Task: estimate the DFT-r2SCAN result for monoclinic Ag3Sr6Zn (P21/m).
Answer: ΔE_hull 56 meV/atom, atomization energy per atom 2.25 eV per atom, density of states at the Fermi level 0.72 per eV per atom, bare Sommerfeld coefficient 16.9 mJ/(mol K²) and ρ 4.08 g cm⁻³

Q: What does r2SCAN+rVV10 give for Ba2PdAs3 (Fmmm)?
A: The ΔE_hull is 67 meV/atom, the atomization energy per atom is 4.02 eV per atom, the density of states at the Fermi level is 0.45 per eV per atom, the bare Sommerfeld coefficient is 6.36 mJ/(mol K²) and the ρ is 6.22 g cm⁻³.

Q: What does r2SCAN+rVV10 give for monoclinic PSbTe2Y4 (P2/m)?
A: The ΔE_hull is 29 meV/atom, the atomization energy per atom is 5.24 eV per atom, the density of states at the Fermi level is 0.40 per eV per atom, the bare Sommerfeld coefficient is 7.52 mJ/(mol K²), the ρ is 5.75 g cm⁻³ and the ΔHf (incl. SOC) is -1.649 eV per atom.

Task: estimate the DFT-r2SCAN result for tetragonal Cu2LaPSi (I4mm).
Answer: ΔE_hull 62 meV/atom, atomization energy per atom 4.67 eV per atom, density of states at the Fermi level 0.20 per eV per atom, bare Sommerfeld coefficient 2.35 mJ/(mol K²) and ρ 6.45 g cm⁻³

Task: estimate the DFT-r2SCAN result for rhombohedral Co9V2W (R3m).
Answer: ΔE_hull 68 meV/atom, atomization energy per atom 4.97 eV per atom, density of states at the Fermi level 0.59 per eV per atom, bare Sommerfeld coefficient 16.6 mJ/(mol K²), ρ 10.27 g cm⁻³ and ΔHf (incl. SOC) 0.016 eV per atom

Q: What does DFT-r2SCAN give for orthorhombic Fe5PdPt6 (Cmmm)?
A: The ΔE_hull is 0.0 meV/atom, the atomization energy per atom is 5.44 eV per atom, the density of states at the Fermi level is 0.52 per eV per atom, the bare Sommerfeld coefficient is 14.9 mJ/(mol K²), the ρ is 15.18 g cm⁻³ and the ΔHf (incl. SOC) is -0.300 eV per atom.

Task: estimate the DFT-r2SCAN result for trigonal La2MgS3 (P-3m1).
Answer: ΔE_hull 86 meV/atom, atomization energy per atom 5.17 eV per atom, density of states at the Fermi level 0.27 per eV per atom, bare Sommerfeld coefficient 3.84 mJ/(mol K²) and ρ 4.78 g cm⁻³

In the lab, LaNiO3 (R-3c) shows a Sommerfeld coefficient of 11.7 mJ/(mol K²) (on a single crystal) and a density of 7.212 g/cm³ (perovskite, from unit-cell volume).
Task: estimate the r2SCAN+U result for rhombohedral LaNiO3.
Answer: ΔE_hull 0.0 meV/atom, density of states at the Fermi level 0.13 per eV per atom, bare Sommerfeld coefficient 1.55 mJ/(mol K²) and ρ 7.16 g cm⁻³

Task: estimate the DFT-r2SCAN result for orthorhombic Ge4V3Zr2 (Pnma).
Answer: ΔE_hull 0.0 meV/atom, atomization energy per atom 5.22 eV per atom, density of states at the Fermi level 0.40 per eV per atom, bare Sommerfeld coefficient 8.55 mJ/(mol K²) and ρ 7.25 g cm⁻³

Task: estimate the DFT-r2SCAN result for GaNpO (Pmmn).
Answer: ΔE_hull 255 meV/atom, atomization energy per atom 5.22 eV per atom, density of states at the Fermi level 0.39 per eV per atom, bare Sommerfeld coefficient 2.79 mJ/(mol K²), ρ 10.1 g cm⁻³ and ΔHf (incl. SOC) -1.810 eV per atom

Task: estimate the DFT-r2SCAN result for orthorhombic AuCa5 (Pnma).
Answer: ΔE_hull 2 meV/atom, atomization energy per atom 2.64 eV per atom, density of states at the Fermi level 0.99 per eV per atom, bare Sommerfeld coefficient 13.98 mJ/(mol K²), ρ 3.00 g cm⁻³ and ΔHf (incl. SOC) -0.341 eV per atom

Q: What does DFT-r2SCAN give for Pd2Pt3Cu2 (C2/m)?
A: The ΔE_hull is 61 meV/atom, the atomization energy per atom is 4.78 eV per atom, the density of states at the Fermi level is 0.96 per eV per atom, the bare Sommerfeld coefficient is 15.82 mJ/(mol K²), the ρ is 15.37 g cm⁻³ and the ΔHf (incl. SOC) is -0.065 eV per atom.

Q: What does DFT-r2SCAN give for orthorhombic Cu3GeNi4 (Pmma)?
A: The ΔE_hull is 54 meV/atom, the atomization energy per atom is 4.34 eV per atom, the density of states at the Fermi level is 0.47 per eV per atom, the bare Sommerfeld coefficient is 8.88 mJ/(mol K²) and the ρ is 9.31 g cm⁻³.

Task: estimate the DFT-r2SCAN result for monoclinic LiNaO3Rh (C2/m).
Answer: ΔE_hull 13 meV/atom, atomization energy per atom 4.26 eV per atom, density of states at the Fermi level 0.56 per eV per atom, bare Sommerfeld coefficient 7.98 mJ/(mol K²) and ρ 4.97 g cm⁻³

Task: estimate the DFT-r2SCAN result for orthorhombic B2LaRhRu (F222).
Answer: ΔE_hull 0.0 meV/atom, atomization energy per atom 6.33 eV per atom, density of states at the Fermi level 0.25 per eV per atom, bare Sommerfeld coefficient 2.90 mJ/(mol K²) and ρ 8.00 g cm⁻³

Task: estimate the DFT-r2SCAN result for monoclinic Al2Au4Gd3 (C2/m).
Answer: ΔE_hull 0.0 meV/atom, atomization energy per atom 4.50 eV per atom, density of states at the Fermi level 0.51 per eV per atom, bare Sommerfeld coefficient 10.89 mJ/(mol K²), ρ 11.21 g cm⁻³ and ΔHf (incl. SOC) -0.868 eV per atom